CsIrS2 (R-3m)
functional: r2SCAN
calculated band gap Eg: 1.5 eV

Au7AgCuSn3 (Imm2), -2.4% [010] uniaxial strain
functional: HISS
calculated band gap Eg: 0.0 eV

LiBa2NTe (P4/mmm)
functional: optB86b-vdW
calculated band gap Eg: 0.0 eV

CaMg2P2 (P-3m1)
functional: r2SCANh
calculated band gap Eg: 2.2 eV

NbN (I41md), -1.2% biaxial strain in the (001) plane
functional: HSE06
calculated band gap Eg: 0.8 eV
observed: unstrained NbN (δ, cubic, Fm-3m): band gap 0 eV (a metal, no gap)

Sr4GaSn (C2/c)
functional: r2SCAN
calculated band gap Eg: 0.0 eV

CdAl4As4Se (R3m)
functional: HSE06
calculated band gap Eg: 2.3 eV

RbAgBiCl6 (C2)
functional: HSE06
calculated band gap Eg: 1.5 eV

Cd2TeS (P-4m2)
functional: HSE06
calculated band gap Eg: 1.4 eV

NaBa3AuO6 (R-3c)
functional: HSE06
calculated band gap Eg: 3.6 eV

KBO2 (potassium metaborate) (R-3c)
functional: HSE06
calculated band gap Eg: 6.0 eV

Au2HgSiSe4 (I-42m)
functional: r2SCAN0
calculated band gap Eg: 0.9 eV

Ca4P2O (I4/mmm)
functional: DD-r2SCANH
calculated band gap Eg: 2.4 eV

Pt6AuAs (Fm-3m)
functional: WC
calculated band gap Eg: 0.0 eV

MgLi2GeSe4 (I-42m)
functional: r2SCAN
calculated band gap Eg: 2.2 eV

MgZn3S4 (C2)
functional: HSE06
calculated band gap Eg: 3.1 eV
observed: Zn0.75Mg0.25S (alloy, P63mc): band gap 3.95 eV (film, 300 K, optical transmission)

Nb2Ga3Pd3 (C222)
functional: PBEsol
calculated band gap Eg: 0.0 eV

HoMgIn (P-62m)
functional: r2SCAN
remark: 4f levels left out
calculated band gap Eg: 0.0 eV

V5Mo4Mn (P4/mmm)
functional: r2SCAN
calculated band gap Eg: 0.0 eV

Sc2InAlN4 (Pm)
functional: DSH
calculated band gap Eg: 3.3 eV

K3Na3CdBr8 (R-3m)
functional: HSE06
calculated band gap Eg: 4.6 eV

CdSb2F8 (C2/m)
functional: HSE06
calculated band gap Eg: 5.4 eV

In3Al2P3As2 (R3m)
functional: PBEsol
calculated band gap Eg: 0.6 eV

TlFeBr4 (I4_1/amd)
functional: r2SCAN+U+rVV10
calculated band gap Eg: 2.1 eV

CeNiMg3Al (Cmcm)
functional: HSE06
remark: doubtful: it relaxed to a cell whose proportions differ from the given one's by over 8%
calculated band gap Eg: 0.0 eV

SnBr2 (tin(II) bromide) (P-3m1)
functional: HSE06
calculated band gap Eg: 2.6 eV
observed: SnBr2 (Pnma): band gap 3.4 eV (powder, 300 K, diffuse reflectance)

Ti5Mg2 (C2/m), +2.25% [010] uniaxial strain
functional: WC
calculated band gap Eg: 0.0 eV

Mn3PtN antiperovskite
functional: r2SCAN
calculated band gap Eg: 0.0 eV

RbTiSe3 (P-1)
functional: HSE06
calculated band gap Eg: 1.4 eV

Cu2HgSnS2TeSe (Cm)
functional: LDA
calculated band gap Eg: 0.0 eV

CoAu3 (R-3m)
functional: LDA
calculated band gap Eg: 0.0 eV

Y4Si3GeO14 (Pm)
functional: DD-r2SCANH
calculated band gap Eg: 8.2 eV